With HSE, we obtain for Ni6S5 (Cmc21) a magnitude of the largest Ni magnetic moment within atomic spheres of 1.28 μ_B.

With r²SCAN, we obtain for orthorhombic PdSc4Ge3 (Pmm2) a stiffness matrix element C44 of 40.5 GPa, a stiffness matrix element C55 of 41.0 GPa and a stiffness matrix element C66 of 85.0 GPa.

With r²SCAN, we obtain for orthorhombic AlGaZnHf (Pmmm) a stiffness matrix element C44 of 86.6 GPa, a stiffness matrix element C55 of 77.6 GPa and a stiffness matrix element C66 of 80.1 GPa.

Calculations on BaZrN2 (I-42d) with GGA-PBEsol yield a lowest zone-center optical phonon frequency (negative if imaginary) of 101.7 cm⁻¹.

Calculations on hexagonal Al3AuRh2Zr3 (P-62m) with DFT-LDA yield a computed band gap Eg of 0.00 eV.

With GGA-PBEsol, we obtain for LuTaO4 (C2/m) a total (electronic + ionic) dielectric constant of 18.6. Measurements on LuTaO4 (M'-type fergusonite, P2/a, P2/c) find a static permittivity of 16.2 (ceramic, 300 K, infrared reflectivity fit).

Calculations on V12CrGe3 (Pmmm) with r²SCAN yield an EFG Vzz (Cr) of -0.78 ×10²¹ V/m², a ηQ(Cr) of 0.41, a magnitude of CQ(Cr) of 2.83 MHz and a highest Cr NQR frequency of 1.45 MHz.

With HISS, we obtain for hexagonal Zr5Ge (P-62m) a computed band gap Eg of 0.00 eV.

Calculations on tetragonal InRh4Sr2Sb3 (P-4m2) with r²SCAN yield a mass per unit volume of 8.05 g/cm3.

With r²SCAN, we obtain for monoclinic Ga7Au4Mg3 (C2/m) a width of the hyperbolic frequency range of 0.00 eV and an interband ε2 averaged over 800–2500 nm of 69.

Calculations on SnGeSe2 (Pmn21) (at 600 K) with r2SCAN+rVV10 yield a κph of 1.1 W/mK, a lattice thermal conductivity κ_pure of isotopically pure material of 1.1 W/mK, a κ_lat (grain size 100 nm) of 0.96 W/mK, a lattice thermal diffusivity of 0.68 mm²/s, a heat capacity at constant volume (Cv) of 1.62 MJ/(m³ K) and a heat-capacity-weighted anharmonic linewidth (% of frequency) of 3.6.

With r2SCAN+rVV10, we obtain for monoclinic Cs2SiB4S9 (C2) an EFG Vzz (Si) of -1.30 ×10²¹ V/m² and a ηQ(Si) of 0.53.

With r²SCAN, we obtain for VRuRhZn (F-43m) a stiffness matrix element C11 of 373 GPa, a stiffness matrix element C12 of 180 GPa and a stiffness matrix element C44 of 118 GPa.

With mBJ, we obtain for CaHfGeO5 (C2/c) a computed band gap Eg of 5.90 eV.

With r²SCAN, we obtain for orthorhombic AlRu2Ce2 (Cmce) a shortest Ru–Al bond length of 2.56 Å and a shortest Ce–Ru bond length of 2.62 Å.

Calculations on Sc3IrCu2Al3 (P-62m) with r²SCAN yield a magnitude of CQ(Cu) of 5.27 MHz, a highest Cu NQR frequency of 2.64 MHz, an EFG Vzz (Al) of 2.02 ×10²¹ V/m², a ηQ(Al) of 0.89, a magnitude of CQ(Al) of 7.15 MHz and a highest Al NQR frequency of 1.92 MHz.